First-principles data

PdCu on β-Ga2O3(100) | r2SCAN with HSE06 band edges (remark: this method failed its lab check) | electron barrier: 0.53 eV | hole barrier: 3.66 eV
HgCd2F6 in P42/mnm | r2SCAN | energy above hull: 51 meV/atom | cohesive energy: 3.03 eV/atom | density: 6.33 g/cm³ | formation energy with spin-orbit coupling: -2.141 eV/atom
C2H8ClN5O in P-1 | r2SCAN+rVV10 | volume: 9.2 Å³/atom; vs experimental value: volume = 9.67 Å³/atom (120 K, diffraction)
Sr2SnO2S2 in C2/m, at T = 600 K | r2SCAN | cubic forces at classical thermal displacements percent of harmonic: 25 | four phonon percent of heat carrying phonons scattering: 14 | tunnelling percent of conductivity: 13
TbTaO4 in P2/c, electrons | HSE06 | Seebeck coefficient at 900 K (doping 1e+18 per cm³): -764 μV/K | Seebeck coefficient at 900 K (doping 1e+19 per cm³): -566 μV/K | Seebeck coefficient at 900 K (doping 1e+20 per cm³): -368 μV/K | Seebeck coefficient at 900 K (doping 1e+21 per cm³): -180 μV/K
CaAg2Al2 in I4/mmm | r2SCAN | field gradient Vzz (Al): -0.50 ×10²¹ V/m² | field gradient's asymmetry (Al): 0.00 | quadrupole coupling size (Al): 1.79 MHz | highest NQR line (Al): 0.536 MHz
Sn(OH)N in Cmc21, temperature: 300 | r2SCAN+rVV10 | lattice thermal conductivity in its best direction at 300 K by the Boltzmann equation in r2SCAN: 45.51 W/(m K) | mean lattice thermal conductivity with one isotope of each element at 300 K by the Boltzmann equation in r2SCAN: 34.16 W/(m K) | share of the heat-carrying phonons' scattering that is by four-phonon collisions at 300 K by the Boltzmann equation in r2SCAN: 5.0 % | free path beyond which half of the heat is carried at 300 K by the Boltzmann equation in r2SCAN: 120.2 nm | lattice thermal conductivity along a at 300 K by the Boltzmann equation in r2SCAN: 45.51 W/(m K) | lattice thermal conductivity along b at 300 K by the Boltzmann equation in r2SCAN: 7.85 W/(m K)
Sr4FeSnO8 in P4/mmm | HSE06 | computed gap of one spin: 2.49 eV
D03 Fe3Si | r2SCAN | net magnetic moment: 1.64 μB/atom; vs experimental value: saturation moment per atom = 1.2 μB (saturation magnetization)
Ba3Rh4Ga4 in I-43m | r2SCAN | nearest neighbours (Rh–Ga): 2.50 Å | nearest neighbours (Ba–Ga): 3.24 Å
Ca2MgZn2 in C2/c | r2SCAN | states at the Fermi level: 0.62 per eV per atom
Ta4SeS11 in Pm, -1% biaxial strain in the (010) plane | r2SCAN+D3(BJ) | volume: 18.5 Å³/atom
Ba3PbPo3Te in Pm-3m | r2SCAN+rVV10 | net magnetic moment: 0.00 μB/atom
Ti2TaMo3, (110) slab, ~9 Å thick, outermost Ti replaced by Zr | PBEsol | mean distance to the nearest neighbour: 2.646 Å | height between the outermost atoms: 7.090 Å | distance from a replaced site to the nearest atom of the rest of the film: 2.777 Å
InAl4As4P in R3m | PBEsol | formation energy: -0.39 eV/atom
Y6CoCl10 in P-1 | HSE06 | computed least direct gap: 0.85 eV
Co6O5F7 in P1 | r2SCAN+U shifted to the HSE06 gap | computed onset above band gap: 0.22 eV | onset of direct absorption at 10 per μm: 1.99 eV | direct absorption at 589 nm: 23 per μm | efficiency of an ideal solar cell 0.5 μm thick by direct absorption: 20.8 %
wurtzite-stannite Cu2CdGeS4, biaxial ε∥ = -0.5%, (010) plane | CAM-B3LYP | computed smallest direct gap: 4.602 eV; vs experimental value: unstrained Cu2CdGeS4 (wurtz-stannite, Pmn21): band gap = 2.0 eV (300 K, average or recommended value)
Be2Si2As3P in C2 | r2SCAN | lattice thermal conductivity along a at 300 K by the Boltzmann equation in r2SCAN: 92.75 W/(m K) | lattice thermal conductivity along b at 300 K by the Boltzmann equation in r2SCAN: 90.58 W/(m K) | lattice thermal conductivity along c at 300 K by the Boltzmann equation in r2SCAN: 88.62 W/(m K) | free path beyond which half of the heat is carried at 300 K by the Boltzmann equation in r2SCAN: 597.5 nm | mean lattice thermal conductivity with one isotope of each element at 300 K by the Boltzmann equation in r2SCAN: 91.39 W/(m K) | share of the heat-carrying phonons' scattering that is by four-phonon collisions at 300 K by the Boltzmann equation in r2SCAN: 8.0 %
Fe3ZnSb12 in R-3 | r2SCAN | mean Bader charge (Fe): 0.06 e | mean Bader charge (Zn): 0.20 e | mean Bader charge (Sb): -0.03 e
Ti6PdZn in Pm-3 | r2SCAN | shear modulus: 50.6 GPa | Young's modulus: 134 GPa | Poisson ratio: 0.32 | density: 5.92 g/cm³ | hydrostatic bulk modulus: 127 GPa | universal anisotropy index: 0.21
SrPt2B2 in Fddd | r2SCAN | density: 10.27 g/cm³ | mean distance to the nearest neighbour: 2.291 Å | lattice constant a: 6.272 Å | lattice constant b: 10.07 Å | lattice constant c: 10.23 Å | mean distance from the Pt site to its 4 nearest neighbours: 2.159 Å
BaSrHf2O6 in I-42m | r2SCAN | mean electronic permittivity: 4.21
CuGa5O8 in F-43m, at T = 600 K | r2SCAN | lattice thermal conductivity: 2.1 W/(m K) | isotopically pure lattice thermal conductivity: 2.1 W/(m K) | lattice thermal conductivity in 100 nm grains: 1.8 W/(m K) | lattice thermal diffusivity: 0.57 mm²/s | isochoric heat capacity: 3.73 MJ/(m³ K) | heat capacity weighted anharmonic linewidth percent of frequency: 6.2